First-principles data

Crystal	Space group	Case	experimental value	Method	Volume per atom [Å³ per atom]
CaCuO2	P4/mmm	+0.75% uniaxial strain along [110]	-	PET-MAD-S 1.6 (machine-learned potential)	12
C8H4Br6	C2/c	-	volume 17.36 Å³/atom (103 K, diffraction)	r2SCAN+rVV10	17
BaCs₂O₈W₂	No. 166	-	-	r2SCAN	20
C12H12F4O8Zn	P-1	-	volume 10.09 Å³/atom (296 K, diffraction)	r2SCAN+rVV10	10
AlCdGd₃S₇	No. 173	-	-	r2SCAN	22
O₂SrZn	No. 62	-	volume 13.90 Å³/atom (diffraction)	r2SCAN	14
Be₂Cl₈CsU	No. 148	-	-	r2SCAN+U	28
NiSi	P63/mmc	-	NiSi (Pnma): volume 12.15 Å³/atom (diffraction)	PBEsol	15
Mo₂O₉Zn₃	No. 11	-	volume 14.68 Å³/atom (diffraction)	r2SCAN	15
CdSe₄Zn₃	No. 115	-	-	r2SCAN+rVV10	24
F₁₀Mn₃O₂Rb₄Zr	No. 123	-	-	r2SCAN+rVV10	15
MgSe₃TeZn₃	No. 156	-	-	PET-OMAD-S (machine-learned potential)	25
AgAlGeS₄	No. 82	-	-	PBEsol	22
AgInS2	P-4m2	-	AgInS2 (R-3m): volume 19.76 Å³/atom (diffraction)	PBEsol	24
CuInNi₈Sn₂	No. 156	-	-	PBEsol	13
As₄Ga₅P	No. 82	-	-	HISS	22
BSiPN4	R3	-	-	r2SCAN	12
NbO₂	No. 61	-	NbO2 (I41/a): volume 11.72 Å³/atom (diffraction)	r2SCAN	11
BrOTi	No. 59	-	volume 18.77 Å³/atom (diffraction)	r2SCAN+U+rVV10	19
MnFe3	P-6m2	-	-	MEAM (force field)	12
Li₂SSnTe₂	No. 156	-	-	PBEsol	23
Ta6FeRu5	Immm	-	-	r2SCAN	16
URh2Si2	Fmmm	-	URh2Si2 (I4/mmm): volume 15.94 Å³/atom (diffraction)	HSE06	16
Au₈HfScZn₂	No. 2	at 4.5 GPa	-	MACE-MPA-0 (machine-learned potential)	17